DFT results

* ordered Ba1.5Sr0.5Ti2O5 [#139]: PBEsol mean atomic volume 13.8 Å3/atom
* Pb2ZnSSe2 [#44]: WC mean atomic volume 24.5 Å3/atom
* CoRh5Ir6 [Immm]: r2SCAN mean atomic volume 13.8 Å3/atom
* ordered Hf0.5Zr0.5P [#186]: r2SCAN mean atomic volume 18.3 Å3/atom
* ordered GaTe0.5S0.5 [#164]: CHGNet 0.3.0+D3(BJ) (machine-learned potential) mean atomic volume 24.3 Å3/atom
* La4AlS3 [#221]: r2SCAN mean atomic volume 27.4 Å3/atom
* Ba3Si2As4 [#15]: r2SCAN mean atomic volume 30.7 Å3/atom; vs experiment: volume 30.00 Å³/atom (diffraction)
* Fe6Co [#148]: r2SCAN mean atomic volume 11.6 Å3/atom
* Pb2Hg3S4Se [#44]: HSE06 mean atomic volume 30.4 Å3/atom
* C14H18N2O4S [#2]: r²SCAN+rVV10 mean atomic volume 8.7 Å3/atom
* NaAg2BiCl6 [R3]: PET-OMat-S (machine-learned potential) mean atomic volume 27.1 Å3/atom
* InSbTe3 [#160]: r2SCAN mean atomic volume 36.7 Å3/atom